DFT results

## MnTi2O6 (manganese titanium oxide) (space group P42/mnm)
PBEsol+U, of the electrons alone, at long wavelengths results
RI: 2.980
linear birefringence: 0.250

## CuNiMnO4 (copper nickel manganese oxide) (space group P4322)
HSE06, on the structure from r²SCAN+U, of the electrons alone, at long wavelengths results
RI: 2.523
linear birefringence: 0.012

## 3C-silicon carbide (space group F-43m)
r²SCAN, of the electrons alone, at long wavelengths results
RI: 2.554
linear birefringence: 0.000
experiment: refractive index 2.65 (cubic, at 589 nm); SiC (6-layer polytype, P63mc): size of the birefringence 0.043 (at 589 nm, Thibault's sodium-light value)

## MgTiN2 (space group R-3m)
PBEsol, of the electrons alone, at long wavelengths results
RI: 3.408
linear birefringence: 0.882

## Ni3(BO3)2 (space group Pnnm)
DFT (PBE) results
remark: of the electrons alone, at long wavelengths
RI: 2.53
linear birefringence: 0.145

## rock salt silver bromide, on the r2SCAN structure
r²SCAN with independent particles and G0W0's gap, at 589 nm results
RI: 2.28
linear birefringence: 0.000
experiment: refractive index 2.25 (bromyrite, at 589 nm, cubic)